Compound & Symmetry & experiment & Functional & d ln μ/d ln V of the magnetic moment μ & B [GPa] \\
\hline
YFe & R-3m & - & r²SCAN+rVV10 & 2.02 & 33.8 \\
hexagonal MnNiGe & - & - & r²SCAN & 0.48 & 133 \\
tetragonal VIr3Al2 & No. 123 & - & r²SCAN & 3.66 & 255 \\
rhombohedral Zr2V3Al & No. 166 & - & r²SCAN & 3.49 & 102 \\
monoclinic SrFe2Ge2 & No. 12 & - & r²SCAN & 0.62 & 67.2 \\
tetragonal La2NiPd4Sb3 & No. 115 & - & r²SCAN & 2.80 & 105 \\
rhombohedral Hf3TaFe8 & No. 160 & Hf3TaFe8 (alloy, P63/mmc): bulk modulus 247 GPa (synchrotron X-ray diffraction to 10 GPa) & r²SCAN & 1.20 & 164 \\
tetragonal Ti3CoRh2 & No. 123 & - & r²SCAN & 1.19 & 189 \\
orthorhombic Ca8Zn2In & No. 44 & - & r²SCAN & 1.06 & 24.4 \\
tetragonal VRh3Al2 & No. 123 & - & r²SCAN & 3.40 & 214 \\
tetragonal V4Cr3Al & No. 123 & - & r²SCAN & 6.19 & 126 \\
monoclinic Pd2F5 & No. 15 & - & r²SCAN & -0.21 & 63.3 \\
InTi4S8 & F-43m & - & r²SCAN & 0.54 & 66.3 \\
monoclinic Sr3ZrV2O9 & No. 5 & - & r²SCAN+U & 0.68 & 164 \\
cubic ZnMn4Se8 & No. 216 & - & r²SCAN & 0.60 & 50.9 \\
tetragonal VMn2Co5 & No. 139 & - & r²SCAN & 0.78 & 166 \\
Ta2Fe3Ga & P63/mmc & - & r²SCAN & 1.87 & 186 \\
tetragonal ScMn2Pt9 & No. 123 & - & r²SCAN & 0.48 & 223 \\
orthorhombic Co5Ni3 & No. 65 & - & r²SCAN & 0.41 & 224 \\
cubic CuMn5S8 & No. 216 & - & r²SCAN & 0.64 & 77.4 \\
orthorhombic CrO2 & No. 62 & CrO2 (P42/mnm): bulk modulus 235 GPa (powder, high-pressure X-ray diffraction) & r²SCAN+U & 0.50 & 111 \\
tetragonal Ti5NiZn4 & No. 123 & - & r²SCAN & 1.38 & 120 \\
Ta2CrMn8Al & Cm & - & r²SCAN & 1.86 & 82.2 \\
orthorhombic SrNb2F11 & No. 72 & - & r²SCAN & 0.03 & 56.0 \\
orthorhombic Hf3Ti2Al & No. 65 & - & r²SCAN & 2.38 & 104 \\
monoclinic Y2MoMnSi2C & No. 8 & - & r²SCAN & 2.32 & 116 \\
orthorhombic MoCrRhIr & No. 47 & - & r²SCAN & 2.61 & 246 \\
orthorhombic Y3AlN & No. 63 & - & r²SCAN & -0.32 & 82.2 \\
rhombohedral Nb3Fe8Cu & No. 160 & - & r²SCAN & 1.52 & 159 \\
FeCu2Al3 & P4/mmm & - & r²SCAN & 8.33 & 134 \\
rhombohedral Cu3CrO6 & No. 148 & - & r²SCAN & 1.35 & 181 \\
triclinic Cr2Mn21C6 & No. 1 & - & r²SCAN & 1.89 & 124 \\